First-principles data

Pb-doped Au3In (Pb on 3/6 In sites)
functional: r2SCAN
remark: it fails the test of stability
excess volume relative to the pure elements: -1.52 %
formation enthalpy: -0.0720 eV/atom
energy relative to competing phases: 0.023 eV/atom

ZrTi2Ta (space group P4/mmm)
functional: r2SCAN
E_hull: 57 meV per atom
cohesive energy (E_coh): 5.70 eV/atom
DOS(E_F): 0.90 per eV per atom
unrenormalized Sommerfeld coefficient γ_0: 8.48 mJ/(mol K²)
calculated density: 7.93 g cm⁻³
SOC-corrected formation energy: 0.052 eV/atom

SrFe2B6 (space group No. 71)
functional: r2SCAN
E_hull: 143 meV per atom
cohesive energy (E_coh): 5.64 eV/atom
DOS(E_F): 0.22 per eV per atom
unrenormalized Sommerfeld coefficient γ_0: 4.68 mJ/(mol K²)
calculated density: 5.23 g cm⁻³

Y2Te2S (space group No. 12)
functional: PET-MAD, harmonic, on a structure that the potential relaxed and DFT didn't
MLIP ratio of the top to the bottom of the first phonon gap (1 if gapless): 1.11
zero-point energy from a machine-learned potential: 25.1 meV per atom
harmonic lattice entropy at 298 K from ML force field phonons: 201.0 J/(mol K)

ZrMoSi (space group No. 62)
functional: PET-OMAD-S (machine-learned potential)
min. optical phonon freq. at Γ (imag. as negative): 134.4 cm⁻¹
linear CTE α_avg (300 K): 6.705 ppm/°C
thermodynamic Grüneisen parameter γ_th at 300 K: 1.529
heat capacity at 300 K under constant pressure: 67.17 J/(mol K)
entropy at 298.15 K: 75.57 J/(mol K)

chalcopyrite ZnGeAs2 (space group I-42d)
functional: r2SCAN
Cv (T = 50 K): 28.0 J/(mol K)
Cv (T = 100 K): 60.0 J/(mol K)
Cv (T = 200 K): 86.0 J/(mol K)
Cv (T = 298 K): 93.2 J/(mol K)
Cv (T = 600 K): 98.0 J/(mol K)
Cv (T = 1000 K): 99.2 J/(mol K)

VOF (space group No. 4)
functional: r2SCAN+U
Cv (T = 50 K): 4.8 J/(mol K)
Cv (T = 100 K): 20.1 J/(mol K)
Cv (T = 200 K): 45.3 J/(mol K)
Cv (T = 298 K): 57.9 J/(mol K)
Cv (T = 600 K): 69.6 J/(mol K)
Cv (T = 1000 K): 72.9 J/(mol K)

TiNiSi2 (space group P4/nmm)
functional: PET-OMAD-S (machine-learned potential)
min. optical phonon freq. at Γ (imag. as negative): 150.1 cm⁻¹
linear CTE α_avg (300 K): 9.304 ppm/°C
thermodynamic Grüneisen parameter γ_th at 300 K: 1.386
heat capacity at 300 K under constant pressure: 88.08 J/(mol K)
entropy at 298.15 K: 90.64 J/(mol K)

BaSrAs2 (space group Cm)
functional: r2SCAN+rVV10
E_hull: 88 meV per atom
cohesive energy (E_coh): 3.79 eV/atom
DOS(E_F): 0.02 per eV per atom
unrenormalized Sommerfeld coefficient γ_0: 0.20 mJ/(mol K²)
calculated density: 5.04 g cm⁻³

MnFeGe (space group No. 62)
functional: r2SCAN
E_hull: 75 meV per atom
cohesive energy (E_coh): 4.01 eV/atom
DOS(E_F): 0.48 per eV per atom
unrenormalized Sommerfeld coefficient γ_0: 3.42 mJ/(mol K²)
calculated density: 7.85 g cm⁻³

Co2MnGa (space group No. 123)
functional: r2SCAN
E_hull: 45 meV per atom
cohesive energy (E_coh): 4.06 eV/atom
DOS(E_F): 0.66 per eV per atom
unrenormalized Sommerfeld coefficient γ_0: 6.20 mJ/(mol K²)
calculated density: 8.75 g cm⁻³
experiment: Co2MnGa (Fm-3m): Sommerfeld coefficient 12.2 mJ/(mol K²) (below 20 K, from the heat capacity, on a single crystal)

Ta5Co (space group Cmmm)
functional: r2SCAN
E_hull: 96 meV per atom
cohesive energy (E_coh): 7.42 eV/atom
DOS(E_F): 0.91 per eV per atom
unrenormalized Sommerfeld coefficient γ_0: 12.90 mJ/(mol K²)
calculated density: 15.82 g cm⁻³
SOC-corrected formation energy: -0.002 eV/atom

Rh5In6 (space group No. 71)
functional: r2SCAN
E_hull: 6 meV per atom
cohesive energy (E_coh): 4.29 eV/atom
DOS(E_F): 0.39 per eV per atom
unrenormalized Sommerfeld coefficient γ_0: 10.2 mJ/(mol K²)
calculated density: 10.31 g cm⁻³

Sr4Zn6F19 (space group I23)
functional: r2SCAN
Cv (T = 50 K): 145 J/(mol K)
Cv (T = 100 K): 371 J/(mol K)
Cv (T = 200 K): 586 J/(mol K)
Cv (T = 298 K): 652 J/(mol K)
Cv (T = 600 K): 705 J/(mol K)
Cv (T = 1000 K): 716 J/(mol K)

La3RuSi2 (space group No. 62)
functional: r2SCAN
E_hull: 44 meV per atom
cohesive energy (E_coh): 5.26 eV/atom
DOS(E_F): 0.66 per eV per atom
unrenormalized Sommerfeld coefficient γ_0: 9.42 mJ/(mol K²)
calculated density: 6.11 g cm⁻³

Mn2Pd8Te (space group No. 12)
functional: r2SCAN
E_hull: 39 meV per atom
cohesive energy (E_coh): 4.11 eV/atom
DOS(E_F): 0.43 per eV per atom
unrenormalized Sommerfeld coefficient γ_0: 11.2 mJ/(mol K²)
calculated density: 10.56 g cm⁻³
SOC-corrected formation energy: -0.326 eV/atom

Zn2MoO4(SeO3) (space group P21)
functional: r2SCAN
vibrational entropy at 50 K: 28 J/(mol K)
vibrational entropy at 100 K: 80 J/(mol K)
vibrational entropy at 200 K: 177 J/(mol K)
vibrational entropy at 298 K: 253 J/(mol K)
vibrational entropy at 600 K: 416 J/(mol K)
vibrational entropy at 1000 K: 548 J/(mol K)

MgRh14Ir (space group P4/mmm)
functional: r2SCAN
E_hull: 17 meV per atom
cohesive energy (E_coh): 5.38 eV/atom
DOS(E_F): 1.06 per eV per atom
unrenormalized Sommerfeld coefficient γ_0: 39.8 mJ/(mol K²)
calculated density: 12.43 g cm⁻³
SOC-corrected formation energy: -0.075 eV/atom

Bi2Si3O9 (space group No. 176)
functional: r2SCAN
vibrational entropy at 50 K: 27 J/(mol K)
vibrational entropy at 100 K: 78 J/(mol K)
vibrational entropy at 200 K: 179 J/(mol K)
vibrational entropy at 298 K: 263 J/(mol K)
vibrational entropy at 600 K: 455 J/(mol K)
vibrational entropy at 1000 K: 619 J/(mol K)

Ti3RuZn2, (101)-oriented film, film thickness ~9 Å, {310}-oriented with respect to the parent cubic axes
functional: PBEsol+DMFT
γ: 15.690 mJ/(mol K²)

HfCo4Zn (space group No. 216)
functional: r2SCAN
E_hull: 9 meV per atom
cohesive energy (E_coh): 4.63 eV/atom
DOS(E_F): 1.11 per eV per atom
unrenormalized Sommerfeld coefficient γ_0: 15.72 mJ/(mol K²)
calculated density: 10.37 g cm⁻³
SOC-corrected formation energy: -0.177 eV/atom

CaAg2Zn4 (space group I4/mmm)
functional: r2SCAN
E_hull: 41 meV per atom
cohesive energy (E_coh): 2.14 eV/atom
DOS(E_F): 0.30 per eV per atom
unrenormalized Sommerfeld coefficient γ_0: 4.90 mJ/(mol K²)
calculated density: 7.06 g cm⁻³

ScAuZn2 (space group No. 216)
functional: r2SCAN
E_hull: 34 meV per atom
cohesive energy (E_coh): 3.09 eV/atom
DOS(E_F): 0.39 per eV per atom
unrenormalized Sommerfeld coefficient γ_0: 3.68 mJ/(mol K²)
calculated density: 9.35 g cm⁻³
SOC-corrected formation energy: -0.508 eV/atom

Mg6Rh5Pt (space group Immm)
functional: r2SCAN
E_hull: 0.0 meV per atom
cohesive energy (E_coh): 4.15 eV/atom
DOS(E_F): 0.40 per eV per atom
unrenormalized Sommerfeld coefficient γ_0: 11.4 mJ/(mol K²)
calculated density: 7.99 g cm⁻³
SOC-corrected formation energy: -0.548 eV/atom

bulk Ni3Ga4
functional: r2SCAN
excess volume relative to the pure elements: -15.85 %
formation enthalpy: -275.80 kJ/mol
energy relative to competing phases: 7.56 kJ/mol
Young's modulus of elasticity: 203.500 GPa
bulk modulus: 154.2 GPa
shear modulus of elasticity: 79.5 GPa

WGe2 (space group Pnma)
functional: r2SCAN
equilibrium volume at 300 K: 15.85 Å3/atom
ρ(300 K): 11.49 g cm⁻³
static bulk modulus: 183 GPa
bulk modulus at 0 K: 181 GPa
bulk modulus at 300 K: 177 GPa
heat capacity C_p at 300 K: 70.5 J/(mol K)
experiment: WGe2 (MoSi2 type, I4/mmm): density 12.1 g/cm³ (X-ray density, Ge-rich limit of homogeneity range, X-ray powder diffraction)

inverse weberite ZnFeF5·2H2O
functional: r2SCAN+U
vibrational entropy at 50 K: 18 J/(mol K)
vibrational entropy at 100 K: 68 J/(mol K)
vibrational entropy at 200 K: 166 J/(mol K)
vibrational entropy at 298 K: 247 J/(mol K)
vibrational entropy at 600 K: 419 J/(mol K)
vibrational entropy at 1000 K: 559 J/(mol K)

Pd-doped Au5Sn (Pd on 10/20 Au sites)
functional: r2SCAN
excess volume relative to the pure elements: -6.76 %
formation enthalpy: -0.274 eV/atom
energy relative to competing phases: 0.052 eV/atom

Rh7Pt (space group No. 225)
functional: r2SCAN
E_hull: 7 meV per atom
cohesive energy (E_coh): 5.48 eV/atom
DOS(E_F): 1.31 per eV per atom
unrenormalized Sommerfeld coefficient γ_0: 24.72 mJ/(mol K²)
calculated density: 13.66 g cm⁻³
SOC-corrected formation energy: -0.010 eV/atom

Sr2ScPd3Sb4 (space group No. 115)
functional: r2SCAN
E_hull: 71 meV per atom
cohesive energy (E_coh): 3.93 eV/atom
DOS(E_F): 0.49 per eV per atom
unrenormalized Sommerfeld coefficient γ_0: 11.5 mJ/(mol K²)
calculated density: 6.95 g cm⁻³
SOC-corrected formation energy: -0.915 eV/atom

Cu6GaO8 (space group No. 225)
functional: r2SCAN
E_hull: 68 meV per atom
cohesive energy (E_coh): 4.16 eV/atom
DOS(E_F): 0.04 per eV per atom
unrenormalized Sommerfeld coefficient γ_0: 1.5 mJ/(mol K²)
calculated density: 5.26 g cm⁻³

B3 MgSe, P = 1.5 GPa
functional: PET-OMAD-S (machine-learned potential)
linear CTE α_avg (300 K): 3.083 ppm/°C
thermodynamic Grüneisen parameter γ_th at 300 K: 0.324
heat capacity at 300 K under constant pressure: 45.90 J/(mol K)
entropy at 298.15 K: 69.04 J/(mol K)
experiment: MgSe (phase not stated) at ambient pressure: standard entropy 62.8 J/(mol K) (298 K); MgSe (rock salt, Fm-3m) at ambient pressure: heat capacity 47.98 J/(mol K) (298 K)